{"formula": "tetragonal dimanganese antimonide", "sg": "P4/nmm, No. 129", "xc": "r2SCAN+rVV10", "density [g cm⁻³]": 7.01, "energy relative to the most stable decomposition products [meV per atom]": -6, "cohesive energy Ec [eV atom⁻¹]": 3.42, "total density of states (TDOS) at EF [per eV per atom]": 0.56, "experiment": "density 7 g/cm³ (tetragonal, 298 K)"}
{"formula": "Ga₇P₄As₃", "sg": "R3, No. 146", "xc": "r2SCAN+D4", "calculated largest Eg near the Fermi energy [eV]": 1.759, "calculated gap between the highest occupied and lowest unoccupied levels [eV]": 1.759}
{"formula": "YGa3", "sg": "Pm-3m", "xc": "r2SCAN+rVV10", "enthalpy of formation [eV atom⁻¹]": -0.56}
{"formula": "Li₂BaOs₂O₇", "sg": "I4/mmm, No. 139", "xc": "r2SCAN meta-GGA", "volume per atom [Å³ per atom]": 11.3}
{"formula": "CsScSe₂", "sg": "R3̄m, No. 166", "xc": "GGA-PBE", "calculated Eg (direct) [eV]": 2.01}
{"formula": "HgInAsTe", "sg": "R3m, No. 160", "xc": "GGA-PBE", "calculated band-gap energy [eV]": 0.00}
{"formula": "ZnReF₆", "sg": "P4/m, No. 83", "case": "transition: Néel", "xc": "LDA force theorem, mean field", "mean-field Néel temperature from the magnetic force theorem [K]": 585}
{"formula": "CsAuHfSe2S", "sg": "Cmcm", "case": "no spin", "xc": "r2SCAN meta-GGA", "calculated band-gap energy [eV]": 0.76}
{"formula": "KYCdN₂", "sg": "P4̄m2, No. 115", "xc": "DFT-LDA", "enthalpy of formation [eV atom⁻¹]": -0.58}
{"formula": "ordered Ta₀.₅Nb₀.₅OCl₂", "sg": "Cm, No. 8", "xc": "r2SCAN+rVV10", "wavenumber of the softest optical phonon [cm-1]": -79, "ω_max(Γ) with LO–TO splitting [cm-1]": 865}
{"formula": "NiThS", "sg": "P4/nmm, No. 129", "xc": "r2SCAN meta-GGA", "density [g cm⁻³]": 8.86, "energy relative to the most stable decomposition products [meV per atom]": 228, "cohesive energy Ec [eV atom⁻¹]": 5.72, "total density of states (TDOS) at EF [per eV per atom]": 0.40}
{"formula": "K2Cu9S6", "sg": "Cm", "xc": "r2SCAN meta-GGA", "enthalpy of formation [eV atom⁻¹]": -0.46}
{"formula": "Li3Fe2O5", "sg": "C2/m", "xc": "r2SCAN+U", "calculated band-gap energy [eV]": 0.66}
{"formula": "Zr5MnSb3", "sg": "P-62m", "xc": "r2SCAN meta-GGA", "enthalpy of formation [eV atom⁻¹]": -0.66}
{"formula": "CaFeO3", "sg": "Imma", "xc": "r2SCAN meta-GGA", "calculated band-gap energy [eV]": 0.00}
{"formula": "MnH(NH2)", "sg": "Pma2", "xc": "r2SCAN+rVV10", "volume per atom [Å³ per atom]": 9.1}
{"formula": "SrAuCl", "sg": "Pnma, No. 62", "xc": "HSE06 hybrid DFT", "calculated band-gap energy [eV]": 1.45}
{"formula": "RaBa₃Ta₂O₉", "sg": "P3̄m1, No. 164", "xc": "r2SCAN meta-GGA", "magnetic moment per atom [μB/atom]": 0.00}
{"formula": "YFeNi", "sg": "Imma", "xc": "r2SCAN meta-GGA", "largest atomic magnetic moment [μ_B]": 2.68, "spontaneous magnetization [T]": 0.57, "abs((N_↑ − N_↓)/(N_↑ + N_↓)) at EF [%]": 31, "energy change from FM to the most stable non-FM ordering [meV per magnetic atom]": 23}
{"formula": "NbW", "sg": "Pm3̄m, No. 221", "case": "1 + 1 superlattice", "xc": "GGA-PBEsol", "electron-phonon resistivity at 300 K [μΩ·cm]": 4.0}
{"formula": "D022 TiAl3", "sg": "I4/mmm", "case": "at 9 GPa", "xc": "GGA-PBEsol", "lowest zone-center optical phonon frequency (negative if imaginary) [cm-1]": 225.9, "ρph(300 K) in the ab plane [μΩ·cm]": 7.912, "e-ph resistivity at 300 K (I ∥ c) [μΩ·cm]": 8.431, "electron-phonon coupling constant λ": 0.144, "electron mean free path λ (300 K) [nm]": 18.26, "experiment": "TiAl3 (I4/mmm): resistivity 20 μΩ cm (film, approximate value)"}
{"formula": "ScBeB", "sg": "P6₃/mmc, No. 194", "case": "(101̄3) face", "xc": "r2SCAN meta-GGA", "E_surf [J/m2]": 2.09}
{"formula": "Cs₂Zn₃S₄", "sg": "C222, No. 21", "xc": "r2SCAN+rVV10", "density [g cm⁻³]": 4.37, "energy relative to the most stable decomposition products [meV per atom]": 37, "cohesive energy Ec [eV atom⁻¹]": 3.24, "experiment": "Cs2Zn3S4 (Cs2Mn3S4 type, Ibam): density 4.22 g/cm³ (directly measured density)"}
{"formula": "Li₂Sn₃", "sg": "P4/mmm, No. 123", "xc": "r2SCAN meta-GGA", "volume per atom [Å³ per atom]": 22.0}
{"formula": "calcite-type magnesium carbonate", "case": "+1.6% biaxial strain in the (10-10) plane", "xc": "GGA-PBEsol", "volume per atom [Å³ per atom]": 9.5, "experiment": "unstrained MgCO3 (R-3c): volume 9.31 Å³/atom (297 K, diffraction)"}
{"formula": "Li4MgSeS2", "sg": "I-4m2", "xc": "HSE06 hybrid DFT", "enthalpy of formation [eV atom⁻¹]": -1.42}
{"formula": "VB₃", "sg": "P6/mmm, No. 191", "xc": "r2SCAN meta-GGA", "enthalpy of formation [eV atom⁻¹]": -0.41}
{"formula": "rhombohedral Al4C3", "sg": "R-3m", "case": "-1% biaxial strain in the (0001) plane", "xc": "GGA-PBEsol", "lattice constant a [Å]": 3.304, "lattice parameter c [Å]": 25.06, "density [g cm⁻³]": 3.027, "average nearest-neighbor distance [Å]": 1.958, "minimum distance from Al to its nearest neighbors [Å]": 1.919, "maximum distance from Al to its first-shell neighbors [Å]": 2.179, "experiment": "unstrained Al4C3 (D7_1 type, R-3m): a = 3.33, c = 24.98 Å; unstrained Al4C3 (R-3m): density 2.99 g/cm³ (specific gravity)"}
{"formula": "SnSiP", "sg": "P3̄m1, No. 164", "case": "wavelength: 633, thickness: 10", "xc": "r2SCAN meta-GGA", "lowest plasma energy ħω_p over all polarisations [eV]": 0.95, "reflectivity R(λ = 633 nm) [%]": 60, "−ε′/ε″ (633 nm)": 0.36, "L* colour parameter": 80, "a*": 0.00, "b* color value (+ yellow, − blue)": 2}
{"formula": "HfAs", "sg": "Fm3̄m, No. 225", "xc": "a learned potential, on a structure that the potential relaxed and DFT didn't", "equilibrium volume V0 from ML force field relaxation only (no DFT relaxation) [Å³ per atom]": 19.52, "energy of formation ΔEf from a machine-learned interatomic potential at the geometry optimized with that potential rather than DFT [eV atom⁻¹]": -1.103, "machine-learned force field energy above the hull of competing phases (MLFF-optimised geometry, not optimised by DFT) [meV per atom]": 81}
{"formula": "Ge2NBr", "case": "sheet", "xc": "SCAN", "conduction band minimum below the vacuum level [eV]": 4.36}
{"formula": "YZrB₄", "sg": "P6/mmm, No. 191", "xc": "r2SCAN meta-GGA", "volume per atom [Å³ per atom]": 11.1}